First-principles data

| compound | space group | system | theory | remark | result | experiment |
|---|---|---|---|---|---|---|
| Bi2Cs2O5 | P1 | under uniaxial strain of -2.25% in the [100] direction | DFT-r2SCAN | doubtful: this method may have relaxed the cell to another structure than the given one | static permittivity 10.0 | - |
| Bi6ZrO16P2 | C2 | - | DFT-r2SCAN | - | distance to the next valence band 0.10 eV | - |
| MoNpCa2O6 | P21/c | - | r²SCAN+U | - | electrons per atom (filled shells, Np 6d) 1.7; band centre from the valence band top (filled shells, Np 6d) -4.70 eV; electrons per atom (filled shells, Np 5f) 3.7; band centre from the valence band top (filled shells, Np 5f) -2.03 eV; electrons per atom (filled shells, Mo 4d) 4.0; band centre from the valence band top (filled shells, Mo 4d) -3.04 eV | - |
| Zn3AgSc4 | P4/mmm | - | DFT-r2SCAN | - | bulk modulus 84 GPa | - |
| ZnCo2V | P4/mmm | - | DFT-r2SCAN | - | states at the Fermi level per eV per atom of its element (V 3d) 1.07; states at the Fermi level per eV per atom of its element (Co 3d) 0.50; states at the Fermi level per eV per atom of its element (Zn 3d) 0.012 | - |
| MnIBr2 | Cm | - | r²SCAN+U+rVV10 | - | site moments (Mn) 4.20 μB; site moments (I) -0.26 μB | - |
| V3TlO8 | P21/m | - | DFT-HSE06 | - | volume 14.6 Å³/atom | volume = 13.55 Å³/atom (diffraction) |
| CoFe3Zr2 | P63/mmc | - | MACE-MPA-0 (machine-learned potential) | - | shear modulus (Hill average) 49.61 GPa; Young's modulus (Hill average) 133.8 GPa; elastic constant C11 225.7 GPa; elastic constant C12 117.9 GPa; elastic constant C13 103.4 GPa; elastic constant C33 224.2 GPa | - |